crystal & symmetry & system & functional & remark & result & experiment \\
\hline
tetragonal lanthanum orthovanadate & I4_1/amd & - & G₀W₀@r²SCAN & - & calculated QP gap at the G0W0 level 5.22 eV & LaVO4 (monoclinic monazite, P21/c): band gap 3.5 eV (powder) \\
barium copper sulfide fluoride & P4/nmm & n-type carriers & HSE06 + spin-orbit coupling & - & maximum power factor divided by relaxation time at 900 K with a Seebeck coefficient magnitude of at least 100 μV/K 18 ×10¹⁰ W/(m K² s) & - \\
Rb2YPuO6 & Fm-3m & - & r²SCAN+U & - & per-atom electron population of the occupied Pu(5f) states 4.7; occupied Pu 5f band center relative to the valence band maximum -1.72 eV; per-atom electron population of the occupied O(2p) states 4.7; occupied O 2p band center relative to the valence band maximum -1.61 eV & - \\
wurtzite indium(III) antimonide & - & - & r²SCAN + spin-orbit coupling & The undoped crystal's own electrons and holes change the coefficient by 10 μV/K or more up to 10¹⁹ per cm³ at 300 K, up to 10¹⁹ at 600 K and up to 10¹⁹ at 900 K, and the second set's often at heavier doping and lower temperature too. Those values, of which some even have their sign reversed, hang on the gap, and on giving electrons and holes the same relaxation time. r2SCAN can close a real gap. HSE06 gives these bands a gap of 0.12 eV & intrinsic carrier concentration n_i at T = 300 K 2.8e+17 cm^-3; intrinsic carrier concentration n_i at T = 600 K 1.3e+18 cm^-3; intrinsic carrier concentration n_i at T = 900 K 4e+18 cm^-3 & - \\